Calculated properties

At the r2SCAN level, the titanium aluminum antimonide Ti₅AlSb₂ (I4/mcm, No. 140) shows a net spin moment of 0.0 Bohr magnetons per atom. According to r2SCAN+D3(BJ), W2VS5Te (P3m1) has an atomic volume of 19 Å^3/atom. At the r2SCAN+U level, the rubidium copper palladium fluoride Rb₂CuPdF₆ (I4/mmm, No. 139) shows an average QTAIM atomic volume of Rb of 22.8 Å^3, an average QTAIM atomic volume of Cu of 8.9 Å^3, an average QTAIM atomic volume of Pd of 14.1 Å^3 and an average QTAIM atomic volume of F of 13.4 Å^3. At the LDA level, TaCo (Pnma) shows a calculated band gap of 0.0 eV. At the r2SCAN level, the Ca-Mg-Pd compound Ca₂Mg₃Pd (R3̄m, No. 166) shows a volume-normalised absorption cross-section of a small spherical particle in water over 400–700 nm of 42 μm²/μm³ and a volume-normalised absorption cross-section of a small spherical particle in water over 700–1350 nm of 3.1 μm²/μm³. At the r2SCAN+rVV10 with HSE06 band edges level, tetragonal CdSiAs₂(101) with a tetragonal ZnSnP₂(101) overlayer, lattice match 2 (remark: not checked against measurements) shows a valence-band offset (ZnSnP₂ minus CdSiAs₂) of -0.19 eV and a conduction-band offset (ZnSnP₂ minus CdSiAs₂) of 0.07 eV. In experiments on AgFe3H6O14S2 (R-3m), the Curie-Weiss temperature is -803 K (jarosite). According to r2SCAN+U, AgFe₃H₆O₁₄S₂ (R3̄m, No. 166) has a paramagnetic Curie–Weiss temperature of -429 K. According to r2SCAN, the Rh-In compound RhIn₃ (P4₂/mnm, No. 136) has an ω_p of 2.61 eV, a v_F,rms of 5.57 ×10⁵ m/s, a figure of merit ρ_0λ of 41.1 ×10⁻¹⁶ Ω m², a smallest intraband plasma frequency of 2.44 eV, a maximum Drude plasma frequency of 2.92 eV and a ρλ product along the best axis of 32.6 ×10⁻¹⁶ Ω m². Measurements on NaO3 (Imm2) find a volume of 13.33 Å³/atom (diffraction). According to r2SCAN+U, at 300 K with vibrations, NaO₃ (sodium ozonide) (Imm2, No. 44) has an atomic volume at 300 K with phonon contributions (r2SCAN+U) of 13.53 Å^3/atom. According to r2SCAN, the Y-Ni-Cu compound YNi₂Cu₃ (P6/mmm, No. 191) has an average QTAIM atomic volume of Y of 14.7 Å^3, an average QTAIM atomic volume of Ni of 13.5 Å^3 and an average QTAIM atomic volume of Cu of 13.9 Å^3. According to r2SCAN+rVV10, RbCu2SbBr6 (R-3) has an effective mass of electrons in the (001) plane of 0.53 m_e and an effective mass of electrons along the crystallographic c axis of 4.8 m_e. At the r2SCAN level, the Th-Ni compound ThNi₂ (P6/mmm, No. 191) shows a heat of formation of -0.4 eV per atom. Measurements on CaZn2N2 (P-3m1) find a band gap of 1.9 eV (crystalline CaZn2N2, powder, 300 K, optical absorption). At the evGW0 level, CaZn2N2 (P-3m1) (on the r2SCAN structure) shows a calculated minimum vertical gap between the valence and conduction bands of 2.07 eV. At the r2SCAN level, GdCo2Ge2 (I4/mmm) shows a magnitude of the Co quadrupole coupling constant of 38.2 MHz, a highest nuclear quadrupole resonance frequency of cobalt of 8.18 MHz, a principal EFG component V_zz at the Ge site of 7.51 ×10²¹ V/m², an EFG asymmetry parameter η at the Ge site of 0.00, a magnitude of the Ge quadrupole coupling constant of 35.6 MHz and a highest nuclear quadrupole resonance frequency of germanium of 5.93 MHz. At the r2SCAN level, MnFe2B2 (Cmmm) shows a bulk elastic modulus of 221 GPa. According to r2SCAN, the (001) facet of post-perovskite magnesium metagermanate (Cmcm, No. 63) (top layer half a plane of MgO, then O) has a filled surface-state position with respect to the VB maximum of 1.44 eV and an isotropic part of the surface stress tensor (positive for tension) of -6.1 N/m. At the r2SCAN level, the (001) facet of Fe-Zn compound FeZn₂ (Cmcm, No. 63) (8.4 Å thick) shows a DOS within ~0.2 eV of E_F of 0.526 states/eV per atom, a spin polarization near E_F of -44.96 % and a maximum spin magnetic moment on a single atom of 3.016 μB. According to r2SCAN, the Ta-Nb-Au compound Ta₆Nb₃Au (P2₁/m, No. 11) has a Ta 5d projected DOS at the Fermi level (states/eV per Ta atom) of 0.77, a Nb 4d projected DOS at the Fermi level (states/eV per Nb atom) of 0.83 and an Au 5d projected DOS at the Fermi level (states/eV per Au atom) of 0.13. At the r2SCAN level, B₂InO₆Pa (C2/c, No. 15) shows an E_hull of 97 meV/atom, a cohesive energy per atom of 6.51 eV per atom, a crystallographic density D_x of 5.69 g cm⁻³ and a formation energy per atom including spin-orbit coupling of -2.699 eV per atom. At the r2SCAN level, the calcium manganese phosphide CaMn₂P₂ (P3̄m1, No. 164) shows an avg. Bader charge (Ca) of 1.45 e, an avg. Bader charge (Mn) of 0.89 e and an avg. Bader charge (P) of -1.61 e. At the r2SCAN level, Ti5MnPt6 (Immm) shows a magnitude of the Mn spin magnetic moment with spin-orbit coupling of 3.89 μB and a net spin magnetic moment including spin–orbit interaction of 0.60 μB per formula unit. At the AM05 level, B2 iron monosilicide (at 12 GPa) shows an atomic volume of 10 Å^3/atom. At the r2SCAN+rVV10 level, AcRbSe₄Si (P2₁/m, No. 11) shows a principal EFG component V_zz at the Rb site of 2.23 ×10²¹ V/m², an EFG asymmetry parameter η at the Rb site of 0.87, a magnitude of the Rb quadrupole coupling constant of 7.19 MHz, a highest nuclear quadrupole resonance frequency of rubidium of 4.02 MHz, a principal EFG component V_zz at the Ac site of -17.5 ×10²¹ V/m² and an EFG asymmetry parameter η at the Ac site of 0.72. According to r2SCAN+rVV10, C₃H₄F₃NO (P2₁/c, No. 14) has an E_hull of 203 meV/atom, a cohesive energy per atom of 4.47 eV per atom and a crystallographic density D_x of 1.79 g cm⁻³.